Simulation summary

At the r2SCAN+rVV10 level, tetragonal RuCaB (space group P4/nmm) shows a shear modulus μ of 29.2 GPa, an E of 71.8 GPa, a Poisson's ratio ν of 0.23, a D_calc of 4.00 g/cc, a bulk modulus B of 35.7 GPa and a universal anisotropy index A^U of 5.0.
According to DFT-r2SCAN, trigonal Ga3CuPr2 (space group P3m1) has a shear modulus μ of 26 GPa and an E of 68 GPa.
According to DFT-r2SCAN, spinel ZnCr2S4 (space group Fd-3m) has a shear modulus μ of 47.1 GPa, an E of 121 GPa, a Poisson's ratio ν of 0.29, a D_calc of 3.95 g/cc, a bulk modulus B of 96.2 GPa and a universal anisotropy index A^U of 0.22. Measurements on it find a density of 4.045 g/cm³ (kalininite, spinel, natural mineral with minor Cu, V and Sb, calculated from X-ray cell) and a bulk modulus of 96 GPa (300 K, synchrotron powder XRD in a diamond anvil cell with helium).
At the DFT-r2SCAN level, BaAl2 (space group Imma) shows a shear modulus μ of 33.1 GPa, an E of 76.9 GPa, a Poisson's ratio ν of 0.16, a D_calc of 3.89 g/cc, a bulk modulus B of 36.5 GPa and a universal anisotropy index A^U of 0.70.
According to DFT-r2SCAN, tetragonal BeGeP2 (space group P-4m2) has a shear modulus μ of 71 GPa and an E of 170 GPa.
According to r2SCAN+U, monoclinic CrFe3Ca4O10 (space group P21/c) has a shear modulus μ of 62.6 GPa, an E of 164 GPa, a Poisson's ratio ν of 0.31, a D_calc of 4.05 g/cc, a bulk modulus B of 140 GPa and a universal anisotropy index A^U of 0.04.
At the DFT-r2SCAN level, HfMn5Al7 (space group Imm2) shows a shear modulus μ of 81.8 GPa, an E of 194 GPa, a Poisson's ratio ν of 0.18, a D_calc of 5.59 g/cc, a bulk modulus B of 102 GPa and a universal anisotropy index A^U of 0.28.
According to r2SCAN+rVV10, monoclinic C12H6O2Br4 (space group C2) has a shear modulus μ of 7.7 GPa, an E of 19.7 GPa, a Poisson's ratio ν of 0.28, a D_calc of 2.59 g/cc, a bulk modulus B of 13.7 GPa and a universal anisotropy index A^U of 3.1.
According to r2SCAN+rVV10, orthorhombic Au2La5N2 (space group Ima2) has a shear modulus μ of 20.5 GPa, an E of 56.2 GPa, a Poisson's ratio ν of 0.37, a D_calc of 7.76 g/cc, a bulk modulus B of 70.8 GPa and a universal anisotropy index A^U of 0.18.
According to DFT-r2SCAN, hexagonal TlLu2C (space group P63/mmc) has a shear modulus μ of 51 GPa and an E of 127 GPa.
At the DFT-PBEsol level, Ni3Ge2 (space group P-6m2) shows a shear modulus μ of 63 GPa and an E of 169 GPa.
At the DFT-r2SCAN level, Cr2MnSi (space group Immm) shows a shear modulus μ of 140 GPa, an E of 321 GPa, a Poisson's ratio ν of 0.15, a D_calc of 6.89 g/cc, a bulk modulus B of 147 GPa and a universal anisotropy index A^U of 0.19.
At the DFT-r2SCAN level, tetragonal Zn3Rh4Y (space group P4/mmm) shows a shear modulus μ of 66.5 GPa, an E of 175 GPa, a Poisson's ratio ν of 0.32, a D_calc of 9.75 g/cc, a bulk modulus B of 161 GPa and a universal anisotropy index A^U of 0.20.
At the DFT-r2SCAN level, tetragonal Ni8Zr (space group I4/mmm) shows a shear modulus μ of 86.4 GPa, an E of 226 GPa, a Poisson's ratio ν of 0.31, a D_calc of 8.95 g/cc, a bulk modulus B of 199 GPa and a universal anisotropy index A^U of 0.67.
At the DFT-r2SCAN level, tetragonal AlLaCa2N (space group P4/mmm) shows a shear modulus μ of 37.8 GPa, an E of 93.4 GPa, a Poisson's ratio ν of 0.24, a D_calc of 3.53 g/cc, a bulk modulus B of 58.1 GPa and a universal anisotropy index A^U of 0.11.
At the DFT-r2SCAN level, La2Sc2As2O (space group I4/mmm) shows a shear modulus μ of 51.1 GPa, an E of 130 GPa, a Poisson's ratio ν of 0.27, a D_calc of 5.97 g/cc, a bulk modulus B of 90.1 GPa and a universal anisotropy index A^U of 0.40.
According to DFT-r2SCAN, Ba3Rh7P2 (space group R-3m) has a shear modulus μ of 40.6 GPa, an E of 107 GPa, a Poisson's ratio ν of 0.31, a D_calc of 8.58 g/cc, a bulk modulus B of 94.5 GPa and a universal anisotropy index A^U of 0.39.
At the DFT-r2SCAN level, monoclinic Ni3La2Si2 (space group P21/c) shows a shear modulus μ of 28.3 GPa, an E of 77.2 GPa, a Poisson's ratio ν of 0.37, a D_calc of 6.52 g/cc, a bulk modulus B of 96.1 GPa and a universal anisotropy index A^U of 0.42.
According to r2SCAN+U, triclinic V2AuO6 (space group P-1) has a shear modulus μ of 20.3 GPa, an E of 52.6 GPa, a Poisson's ratio ν of 0.30, a D_calc of 5.35 g/cc, a bulk modulus B of 23.1 GPa and a universal anisotropy index A^U of 14.
According to DFT-r2SCAN, tetragonal CuPtTi (space group I4mm) has a shear modulus μ of 62.6 GPa, an E of 169 GPa, a Poisson's ratio ν of 0.35, a D_calc of 11.8 g/cc, a bulk modulus B of 189 GPa and a universal anisotropy index A^U of 4.1.
According to DFT-r2SCAN, monoclinic Ho2Na2B2TeO10 (space group P21/c) has a shear modulus μ of 49.6 GPa, an E of 130 GPa, a Poisson's ratio ν of 0.31, a D_calc of 5.62 g/cc, a bulk modulus B of 110 GPa and a universal anisotropy index A^U of 0.62.
At the r2SCAN+U level, alpha-iron(II) sulphate shows a shear modulus μ of 41.0 GPa, an E of 104 GPa, a Poisson's ratio ν of 0.26, a D_calc of 3.61 g/cc, a bulk modulus B of 67.5 GPa and a universal anisotropy index A^U of 0.64. Measurements on it find a density of 3.65 g/cm³ (α, CrVO4 type, powder, X-ray density).
According to DFT-r2SCAN, BaCaAu2 (space group P4/mmm) has a shear modulus μ of 18.0 GPa, an E of 47.6 GPa, a Poisson's ratio ν of 0.32, a D_calc of 8.65 g/cc, a bulk modulus B of 44.1 GPa and a universal anisotropy index A^U of 0.19.
At the r2SCAN+rVV10 level, monoclinic Li2WO6Te (space group P21/c) shows a shear modulus μ of 34 GPa and an E of 86 GPa.
According to DFT-r2SCAN, monoclinic In2NiLi2O5 (space group C2/c) has a shear modulus μ of 76 GPa and an E of 191 GPa.
At the r2SCAN+rVV10 level, trigonal Zr6CO8Se2 (space group P-3m1) shows a shear modulus μ of 51 GPa and an E of 130 GPa.
At the DFT-r2SCAN level, tetragonal Ni6SiSb (space group P4/mmm) shows a shear modulus μ of 91.0 GPa, an E of 238 GPa, a Poisson's ratio ν of 0.31, a D_calc of 9.07 g/cc, a bulk modulus B of 209 GPa and a universal anisotropy index A^U of 0.15.
At the r2SCAN+U level, trigonal MnCa2O3 (space group P-3m1) shows a shear modulus μ of 69.7 GPa, an E of 177 GPa, a Poisson's ratio ν of 0.27, a D_calc of 3.97 g/cc, a bulk modulus B of 129 GPa and a universal anisotropy index A^U of 0.16.
At the DFT-r2SCAN level, Zr5Sn4 (space group P63/mcm) shows a shear modulus μ of 68.3 GPa, an E of 170 GPa, a Poisson's ratio ν of 0.24, a D_calc of 7.69 g/cc, a bulk modulus B of 111 GPa and a universal anisotropy index A^U of 0.03.
According to r2SCAN+rVV10, rhombohedral VNb3AgS8 (space group R3m) has a shear modulus μ of 33.8 GPa, an E of 84.8 GPa, a Poisson's ratio ν of 0.25, a D_calc of 4.77 g/cc, a bulk modulus B of 49.2 GPa and a universal anisotropy index A^U of 3.3.
At the DFT-r2SCAN level, alpha-uranic oxide (space group P-3m1) shows a shear modulus μ of 51 GPa and an E of 141 GPa.
According to DFT-r2SCAN, tetragonal In5RhTb (space group P4/mmm) has a shear modulus μ of 40.0 GPa, an E of 103 GPa, a Poisson's ratio ν of 0.29, a D_calc of 8.71 g/cc, a bulk modulus B of 80.0 GPa and a universal anisotropy index A^U of 0.08.